Calculated properties

CsAlSiS4 in I-4 was studied in G0W0@r2SCAN, where its lowest direct E_g^QP (G0W0 from r2SCAN) equals 5.78 eV and its r2SCAN-based G0W0 direct–fundamental gap difference equals 0.00 eV.
Within PBEsol, the (110) surface of IrMoO5 in Amm2 (4.1 Å film) (remark: doubtful) is found to have a density of states within about 0.2 eV of the Fermi energy of 0.180 states/eV per atom.
intermetallic WRe2Al in Fm-3m was studied in r²SCAN, where its formation energy equals -0.18 eV per atom.
Within r²SCAN, sodium hafnium fluoride (Na2HfF6) in P-31m is found to have an optical permittivity ε_opt of 2.00, a wavenumber of the lowest optical phonon at the Γ point of 83 cm^-1 and a highest phonon frequency at Γ with the non-analytical term correction of 589 cm^-1.
lead sulfide (PbS2) in I4/mcm was studied in HSE06, where its theoretical band gap E_g equals 0.45 eV.
sodium niobium nitride (NaNbN2) in P21/c was studied in r²SCAN, where its net magnetization equals 0.00 Bohr magnetons per atom.
hafnium vanadium tungsten carbide (HfVWC2) in R3m was studied in PBEsol, where its lowest q = 0 optical phonon frequency ν_opt (minus sign if imaginary) equals 102.7 cm^-1, its ρ_ab (phonon-limited, 300 K) equals 20.50 μΩ-cm, its phonon-limited electrical resistivity ρ_c at 300 K equals 19.73 μΩ-cm, its electron-phonon mass enhancement parameter λ equals 0.340 and its electron mean free path λ (300 K) equals 8.139 nm.
Within HSE06, cesium lead tantalum oxide (CsPb2Ta3O10) in Amm2 is found to have a theoretical minimum direct band gap of 4.53 eV.
alpha-BeSO4 (ε_biax = +1% in the (001) plane) was studied in SevenNet-l3i5 (machine-learned potential), where its volume equals 12.6 Å³/atom. As measured, unstrained BeSO4 (I-4) has a volume of 11.59 Å³/atom (diffraction).
AgMn(SO4)2 in P-1 was studied in r2SCAN+U, where its net magnetization equals 0.33 Bohr magnetons per atom.
lithium strontium phosphide (Li4SrP2) in R-3m was studied in an independent-particle absorption spectrum (r2SCAN+rVV10, shifted to HSE06's gap), where its maximum theoretical power conversion efficiency (PCE) of a solar absorber layer 50 nm thick equals 3.6 %, its Δn(589 nm) equals 0.271, its real part of the complex refractive index at 589 nm equals 2.95 and its theoretical blueshift of the optical absorption onset from the electronic band gap equals 1.09 eV.
intermetallic NiCuBe2 in P4/mmm was studied in r²SCAN, where its volume equals 9.1 Å³/atom.
Within MS2, hexagonal diamond Si in P63/mmc (+1.5% uniaxial deformation along [11-20], cell otherwise fixed) is found to have a theoretical band gap E_g of 0.72 eV. When unstrained Si (4-layer polytype, P63/mmc) is measured, the band gap is 1.2 eV (optical transmission).
Within PBEsol, cubic ReO3 (ε_biax = -1.2% in the (001) plane) (remark: doubtful) is found to have a density of states within about 0.2 eV of the Fermi energy of 0.209 states/eV per atom.
TiVCl2F4 in P1 was studied in r2SCAN+U, where its G-modulus equals 26 GPa and its elastic modulus equals 64 GPa.
intermetallic NaMnBi in P4/nmm was studied in r2SCANh, where its band gap calculated with the r2SCANh hybrid functional equals 1.31 eV.
BN in P-6m2 was studied in GFN1-xTB (tight binding), where its theoretical direct band gap equals 3.972 eV. When BN (hexagonal (layered), P63/mmc) is measured, the smallest direct gap is 6.42 eV (film, 300 K, photocurrent excitation spectroscopy).
intermetallic TiAgAl2 in I-4m2 was studied in EAM (force field), where its elastic modulus C44 equals 29.19 GPa, its Poisson's ratio (Voigt–Reuss–Hill average) equals 0.385, its speed of sound (longitudinal, polycrystalline) equals 4.652 km s⁻¹, its v_t (polycrystal) equals 2.011 km s⁻¹ and its θ_D from the mean sound velocity equals 261.4 K.
Na2Te4O9 in P-1 was studied in perturbation theory (r2SCAN), where its electronic dielectric constant supplied to AMSET equals 3.9.
Within PBEsol, Ta2Co in I4/mcm is found to have a ρ_0λ along c of 12.53 10⁻¹⁶ Ω m².
Within r²SCAN, intermetallic Pt4Be3 in Im-3m is found to have a volume of 12.3 Å³/atom.
Fr2TeI4Br2 in I4/mmm was studied in HSE06, where its theoretical band gap E_g equals 1.86 eV.
A (1 0 0) slab of ordered KCl0.6Br0.4 in C2/m (13.3 Å thick) was studied in r²SCAN, where its nearest-neighbor distance averaged over all atoms equals 3.075 Å, its vertical distance between the film's topmost and bottommost nuclei equals 13.11 Å and its shortest nearest-neighbor distance equals 2.920 Å.
Li3BiSeI4 in P-3m1 was studied in r2SCAN+D4, where its volumetric mass density equals 4.58 g cm⁻³.
Within HSE06, Hg3AsSeBr in P3 is found to have a theoretical minimum direct band gap of 2.51 eV.
Within r2SCAN+rVV10, TaO2(ClO2) in P1 is found to have a net magnetization of 0.00 Bohr magnetons per atom.
An isolated sheet of copper tin oxide (CuSn3O4) in I4mm (1-layer-thick film) was studied in LDA, where its cleaving energy equals 0.47 J/m².
Within r²SCAN, Ag2MnGeS4 in I-4 is found to have a net magnetization of 0.00 Bohr magnetons per atom.
Within linear response in PBEsol, YMgTl2 in Fm-3m is found to have an electron-phonon coupling constant λ of 0.89.
Within LAK, intermetallic NaEuTl2 in P4/mmm is found to have a net magnetization of 1.90 Bohr magnetons per atom.
hcp Mg in P63/mmc was studied in r²SCAN (remark: doubtful), where its density of states within about 0.4 eV of the Fermi energy equals 0.334 states/eV per atom.
phenakite-type Li2BeF4 was studied in HSE06, where its theoretical minimum direct band gap equals 9.99 eV, its volumetric mass density equals 2.16 g cm⁻³ and its energy relative to competing phases equals -23 meV atom⁻¹.